Formula  Symmetry  Case  expt.  Theory  Remark  Result
orthorhombic W₂MoSi₆  C222, orthorhombic  -  -  PBEsol  doubtful  polycrystalline shear modulus in the Voigt-Reuss-Hill approximation 159.0 GPa; isotropic Young's modulus in the Voigt–Reuss–Hill (VRH) scheme 387.8 GPa; Poisson's ratio (Voigt–Reuss–Hill average) 0.220; isotropic aggregate V_P 7.104 km/s; polycrystalline transverse sound velocity 4.257 km/s; elastic-constant Debye temperature T_D 591.9 K
trigonal Cs₂RbCl₃  P3̄m1, trigonal  -  -  PET-OMAD-S (machine-learned potential)  -  polycrystalline shear modulus in the Voigt-Reuss-Hill approximation 10.21 GPa; isotropic Young's modulus in the Voigt–Reuss–Hill (VRH) scheme 25.86 GPa; maximum phonon frequency at Γ (simulation cell) 120.0 1/cm; energy of mixing ΔE_mix (reference states: CsCl and RbCl, both in space group Pm3̄m) 6.411 meV/atom; Poisson's ratio (Voigt–Reuss–Hill average) 0.266; isotropic aggregate V_P 2.858 km/s
TiWMoAl  F-43m  -  -  SevenNet-l3i5 (machine-learned potential)  -  polycrystalline shear modulus in the Voigt-Reuss-Hill approximation 43.11 GPa; isotropic Young's modulus in the Voigt–Reuss–Hill (VRH) scheme 120.1 GPa; c11 218.9 GPa; c12 172.4 GPa; c44 65.12 GPa; Poisson's ratio (Voigt–Reuss–Hill average) 0.393
trigonal RuIrPtCu  P3m1, trigonal  -  -  PET-MAD-S 1.6 (machine-learned potential)  -  polycrystalline shear modulus in the Voigt-Reuss-Hill approximation 105.8 GPa; isotropic Young's modulus in the Voigt–Reuss–Hill (VRH) scheme 276.3 GPa; c11 451.6 GPa; c12 174.6 GPa; c13 129.9 GPa; c33 373.8 GPa
BaAlGeH  P3m1  -  -  PBEsol  -  polycrystalline shear modulus in the Voigt-Reuss-Hill approximation 39.97 GPa; isotropic Young's modulus in the Voigt–Reuss–Hill (VRH) scheme 95.09 GPa; c11 129.5 GPa; c12 29.88 GPa; c13 26.14 GPa
InGa2AlAs4  P-42m  -  -  PBEsol  -  polycrystalline shear modulus in the Voigt-Reuss-Hill approximation 36.66 GPa; isotropic Young's modulus in the Voigt–Reuss–Hill (VRH) scheme 92.79 GPa; c11 98.52 GPa; c12 49.01 GPa; c13 49.34 GPa
tetragonal RbO₂  I4/mmm, tetragonal  -  -  PET-OMAD-S (machine-learned potential)  -  polycrystalline shear modulus in the Voigt-Reuss-Hill approximation 7.13 GPa; isotropic Young's modulus in the Voigt–Reuss–Hill (VRH) scheme 19.71 GPa; c11 36.41 GPa; c12 31.68 GPa; c13 8.70 GPa; c33 81.67 GPa
trigonal Ca₃Tl₂Cd  P3̄m1, trigonal  -  -  PET-OMAD-S (machine-learned potential)  -  polycrystalline shear modulus in the Voigt-Reuss-Hill approximation 21.39 GPa; isotropic Young's modulus in the Voigt–Reuss–Hill (VRH) scheme 53.40 GPa; maximum phonon frequency at Γ (simulation cell) 165.6 1/cm; energy of mixing ΔE_mix (reference states: CaTl and CaCd, both in space group Pm3̄m) -4.727 meV/atom; Poisson's ratio (Voigt–Reuss–Hill average) 0.248; isotropic aggregate V_P 3.141 km/s
rock-salt ZnO  Fm-3m  -  ZnO (P63mc): longitudinal speed of sound 5.96 km/s (Voigt-Reuss-Hill average of measured elastic constants), transverse speed of sound 2.86 km/s (298 K); ZnO (hexagonal, P63mc): Young's modulus 122 GPa (293 K, polycrystal average from single-crystal data), Poisson's ratio 0.358 (polycrystal, 293 K); ZnO (zincite, P63mc): shear modulus 46.8 GPa (single crystal, 298 K)  PET-OMAD-S (machine-learned potential)  -  polycrystalline shear modulus in the Voigt-Reuss-Hill approximation 71.32 GPa; isotropic Young's modulus in the Voigt–Reuss–Hill (VRH) scheme 188.0 GPa; total energy per atom referenced to the wurtzite (B4) structure 111.2 meV/atom; Poisson's ratio (Voigt–Reuss–Hill average) 0.318; isotropic aggregate V_P 6.195 km/s; polycrystalline transverse sound velocity 3.202 km/s
rhombohedral NaLiN₂O₆  R3̄, rhombohedral  -  -  PBE  -  polycrystalline shear modulus in the Voigt-Reuss-Hill approximation 16.83 GPa; isotropic Young's modulus in the Voigt–Reuss–Hill (VRH) scheme 42.87 GPa; maximum phonon frequency at Γ (simulation cell) 1354 1/cm; energy of mixing ΔE_mix (reference states: NaNO₃ and LiNO₃, both in space group R3̄c) 0.853 meV/atom; Poisson's ratio (Voigt–Reuss–Hill average) 0.274; isotropic aggregate V_P 4.940 km/s
cubic Pd  Fm3̄m, cubic  -  shear modulus 48.1 GPa (293 K), Young's modulus 123 GPa (fcc), C11 226.2 GPa (280 K), C12 176 GPa (single crystal, 300 K), C44 72 GPa (fcc, 300 K), Poisson's ratio 0.39 (fcc, 298 K, annealed)  PET-OMAD-S (machine-learned potential)  -  polycrystalline shear modulus in the Voigt-Reuss-Hill approximation 32.33 GPa; isotropic Young's modulus in the Voigt–Reuss–Hill (VRH) scheme 92.18 GPa; c11 219.8 GPa; c12 198.9 GPa; c44 65.59 GPa; Poisson's ratio (Voigt–Reuss–Hill average) 0.425
cubic ordered AlSb₀.₂₅As₀.₇₅  P4̄3m, cubic  -  -  PET-OMat-S+D3(BJ) (machine-learned potential)  -  polycrystalline shear modulus in the Voigt-Reuss-Hill approximation 34.99 GPa; isotropic Young's modulus in the Voigt–Reuss–Hill (VRH) scheme 89.48 GPa; c11 98.10 GPa; c12 51.95 GPa; c44 46.27 GPa
rhombohedral VNbCS  R3m, rhombohedral  -  -  MACE-MPA-0 (machine-learned potential)  -  polycrystalline shear modulus in the Voigt-Reuss-Hill approximation 66.73 GPa; isotropic Young's modulus in the Voigt–Reuss–Hill (VRH) scheme 171.8 GPa; c11 237.2 GPa; c12 61.15 GPa; c13 95.70 GPa; c33 233.9 GPa
rock-salt MgSe  -  -  -  PBEsol  -  polycrystalline shear modulus in the Voigt-Reuss-Hill approximation 44.38 GPa; isotropic Young's modulus in the Voigt–Reuss–Hill (VRH) scheme 108.5 GPa; c11 127.3 GPa; c12 33.96 GPa; c44 42.92 GPa
rhombohedral LiCoSe₂  R3̄m, rhombohedral  -  -  PBEsol  -  polycrystalline shear modulus in the Voigt-Reuss-Hill approximation 33.41 GPa; isotropic Young's modulus in the Voigt–Reuss–Hill (VRH) scheme 85.24 GPa; c11 154.7 GPa; c12 49.90 GPa; c13 34.98 GPa
rock-salt LiBr  -  at 15 GPa  LiBr (Fm-3m) at ambient pressure: C12 18.8 GPa (single crystal, 298 K), C44 19.3 GPa; LiBr (NaCl structure, Fm-3m) at ambient pressure: Young's modulus 37.67 GPa (polycrystal, 298 K, Voigt-Reuss-Hill average of single-crystal constants, from single-crystal elastic constants), C11 39.37 GPa (single crystal, 298 K, adiabatic, ultrasonic); LiBr (rock salt, Fm-3m) at ambient pressure: shear modulus 14.7 GPa (300 K, Hill average of single-crystal elastic constants, ultrasonic pulse), Poisson's ratio 0.259 (300 K, Hill average of single-crystal elastic constants, ultrasonic pulse)  PET-OMAD-S (machine-learned potential)  -  polycrystalline shear modulus in the Voigt-Reuss-Hill approximation 32.34 GPa; isotropic Young's modulus in the Voigt–Reuss–Hill (VRH) scheme 84.46 GPa; c11 154.1 GPa; c12 31.70 GPa; c44 20.49 GPa; Poisson's ratio (Voigt–Reuss–Hill average) 0.306
rock-salt PbSe  Fm-3m  -  shear modulus 25.4 GPa, Young's modulus 66.9 GPa (clausthalite), C11 124 GPa (cubic), C12 19.8 GPa (rock salt, 195.8 K), C44 15.9 GPa (rock salt, 298 K), Poisson's ratio 0.28  PBE  -  polycrystalline shear modulus in the Voigt-Reuss-Hill approximation 27.46 GPa; isotropic Young's modulus in the Voigt–Reuss–Hill (VRH) scheme 68.95 GPa; c11 116.4 GPa; c12 12.29 GPa; c44 17.37 GPa; Poisson's ratio (Voigt–Reuss–Hill average) 0.256
half-Heusler TiNiSn  -  -  shear modulus 67.5 GPa (half-Heusler, isotropic polycrystal, printed as c44, RUS), Young's modulus 171.6 GPa (half-Heusler, polycrystal, hot-pressed, RUS)  PET-OMAD-S (machine-learned potential)  -  polycrystalline shear modulus in the Voigt-Reuss-Hill approximation 68.73 GPa; isotropic Young's modulus in the Voigt–Reuss–Hill (VRH) scheme 174.3 GPa; c11 229.2 GPa; c12 73.01 GPa; c44 63.09 GPa; maximum phonon frequency at Γ (simulation cell) 263.0 1/cm
matlockite-type PbFBr  -  -  -  PBEsol  -  polycrystalline shear modulus in the Voigt-Reuss-Hill approximation 19.01 GPa; isotropic Young's modulus in the Voigt–Reuss–Hill (VRH) scheme 50.37 GPa; c11 80.53 GPa; c12 43.88 GPa; c13 39.45 GPa
monoclinic Tl₂Bi₂TeSe₃  Cm, monoclinic  -  -  PBEsol  -  polycrystalline shear modulus in the Voigt-Reuss-Hill approximation 21.69 GPa; isotropic Young's modulus in the Voigt–Reuss–Hill (VRH) scheme 54.95 GPa; maximum phonon frequency at Γ (simulation cell) 138.4 1/cm; energy of mixing ΔE_mix (reference states: TlBiSe₂ and TlBiTe₂, both in space group R3̄m) 5.673 meV/atom; Poisson's ratio (Voigt–Reuss–Hill average) 0.267; isotropic aggregate V_P 2.875 km/s
CsCl-type HfOs  -  -  -  PET-OMAD-S (machine-learned potential)  -  polycrystalline shear modulus in the Voigt-Reuss-Hill approximation 108.1 GPa; isotropic Young's modulus in the Voigt–Reuss–Hill (VRH) scheme 278.2 GPa; c11 377.6 GPa; c12 137.2 GPa; c44 100.8 GPa; Poisson's ratio (Voigt–Reuss–Hill average) 0.287
body-centered cubic Mo  -  at 2.5 GPa  Mo (Im-3m) at ambient pressure: C12 158 GPa (single crystal, 300 K), C44 109.2 GPa (single crystal, 273 K); Mo (bcc, Im-3m) at ambient pressure: shear modulus 125.6 GPa (polycrystal, 298 K), Young's modulus 324 GPa, C11 460 GPa (single crystal, 298 K), Poisson's ratio 0.3 (298 K)  PET-OMAD-S (machine-learned potential)  -  polycrystalline shear modulus in the Voigt-Reuss-Hill approximation 94.91 GPa; isotropic Young's modulus in the Voigt–Reuss–Hill (VRH) scheme 254.7 GPa; c11 437.9 GPa; c12 183.6 GPa; c44 77.92 GPa; Poisson's ratio (Voigt–Reuss–Hill average) 0.342
zinc-blende GeC  -  -  -  PBE+D3  -  polycrystalline shear modulus in the Voigt-Reuss-Hill approximation 152.2 GPa; isotropic Young's modulus in the Voigt–Reuss–Hill (VRH) scheme 354.0 GPa; Poisson's ratio (Voigt–Reuss–Hill average) 0.163; isotropic aggregate V_P 8.091 km/s; polycrystalline transverse sound velocity 5.133 km/s; elastic-constant Debye temperature T_D 730.7 K
zinc-blende InP  F4̄3m, cubic  -0.5% biaxial strain in the (001) plane  InP (zincblende, F-43m): Poisson's ratio 0.369 (single crystal, 300 K, stress and transverse strain within {111} plane, from measured elastic constants, ultrasonic wave velocities); unstrained InP (F-43m): shear modulus 34.3 GPa (isotropic average of measured elastic constants); unstrained InP (zincblende, F-43m): Young's modulus 93.8 GPa (isotropic polycrystal average)  PBEsol  -  polycrystalline shear modulus in the Voigt-Reuss-Hill approximation 32.03 GPa; isotropic Young's modulus in the Voigt–Reuss–Hill (VRH) scheme 83.04 GPa; ΔE vs. the undeformed cell 0.355 meV/atom; average of the two in-plane principal stresses (tension taken as positive) -0.451 GPa; Poisson's ratio (Voigt–Reuss–Hill average) 0.296